Calculated properties

Experimentally, BiOBr (P4/nmm) has a volume of 20.64 Å³/atom (diffraction). According to optB88-vdW, tetragonal BiOBr [P4/nmm] has a volume of 21.7 Å³ per atom.
At the r2SCAN meta-GGA level, ZnFe2Ta [Fm-3m] shows a volume of 13.4 Å³ per atom.
According to r2SCAN meta-GGA, BeRh2Ru2Si2 [Pnma] has a volume of 12.2 Å³ per atom.
At the r2SCAN meta-GGA level, Mn2CoPtN [P4/mmm] shows a volume of 12.0 Å³ per atom.
According to DFT (PBEsol), LuSeF [Cmcm] has a volume of 20.1 Å³ per atom.
At the r2SCAN+U level, Nb2Cr2BaO11 [C2] shows a volume of 15.4 Å³ per atom.
When C7H5Br2NO2 (P-1) at ambient pressure is measured, the volume is 12.35 Å³/atom (293 K, diffraction). At the rVV10 level, C7H5Br2NO2 [P-1] (pressurized to 2 GPa) shows a volume of 10.9 Å³ per atom.
According to r2SCAN meta-GGA, Al4Ru5W [P4/mmm] has a volume of 13.6 Å³ per atom.
As measured, Zn2La (Imma) has a volume of 23.00 Å³/atom (diffraction). At the r2SCAN meta-GGA level, Zn2La [Fd-3m] shows a volume of 20.9 Å³ per atom.
At the r2SCAN meta-GGA level, Y4GeSeS2 [P2/m] shows a volume of 23.0 Å³ per atom.
At the r2SCAN meta-GGA level, a random alloy of Cu3VPO8 [P-1] shows a volume of 11.4 Å³ per atom.
At the SevenNet-0 (machine-learned potential) level, Pd5Ni4 [Immm] (+1% uniaxial strain along [100]) shows a volume of 13.5 Å³ per atom.
As measured, SrF2 (Fm-3m) has a volume of 15.54 Å³/atom (diffraction). At the HSE06 hybrid DFT level, strontiofluorite (SrF2) shows a volume of 16.4 Å³ per atom.
At the r2SCAN+U level, AcCo3Rb2F12 [R-3] shows a volume of 15.4 Å³ per atom.
According to r2SCAN meta-GGA, LiBaCl3 [Pm-3m] has a volume of 23.0 Å³ per atom.
In the lab, unstrained NbBiO4 (P-1) shows a volume of 13.55 Å³/atom (diffraction). At the SevenNet-0 (machine-learned potential) level, NbBiO4 [Cmc21] (+1.5% axial strain in the [010] direction) shows a volume of 14.7 Å³ per atom.